Computed values

[LDA] Sb₂S₂Te (#160): calculated minimum direct band gap = 0.778 eV
[rev-vdW-DF2] As₂Se₃ (arsenic(III) selenide) (#164): calculated minimum direct band gap = 0.406 eV [lab value: As2Se3 (phase not stated): smallest direct gap = 2.2 eV (single crystal, optical absorption and photoconduction)]
[r2SCAN+D3(BJ)] Ba₂BiSb₃Se₈ (#8): calculated minimum direct band gap = 0.722 eV
[revM11] RbIF6 (R-3m): calculated minimum direct band gap = 10.59 eV, median of the optical transition energies = 15.27 eV
[PBEsol] MgCdZnS₃ (#156), under biaxial strain of -3.6% in the (0001) plane: calculated minimum direct band gap = 1.591 eV
[HSE06] TiMnCoSn (#216): calculated minimum direct band gap = 1.359 eV
[HSE06+D3] C₆H₁₄N₄O₄S₂ (#2), at 1 GPa: calculated minimum direct band gap = 3.695 eV
[HSE06@PBE] CdCN₂ (cadmium cyanamide) (#122): calculated minimum direct band gap = 4.090 eV
[r2SCAN-L] CuAu-ordered Ga₀.₅Al₀.₅N (#115): calculated minimum direct band gap = 3.031 eV
[N12-SX] Ir₂S₃ (iridium sesquisulfide) (#60), (010) facet, 12.0 Å thick: calculated minimum direct band gap = 0.968 eV
[HSE06] Y₃GaO₆ (#36), ε_[100] = +2.4%, uniaxial: calculated minimum direct band gap = 5.406 eV, energy difference ΔE with respect to the unstrained lattice = 5.608 meV per atom, uniaxial normal stress (compression negative) = 5.453 GPa [lab value: unstrained Y3GaO6 (Cmc21): band gap = 5.49 eV (powder, UV-visible absorption)]
[DD-RSH-CAM] LaYO₃ (lanthanum yttrium oxide) (#148): calculated minimum direct band gap = 7.132 eV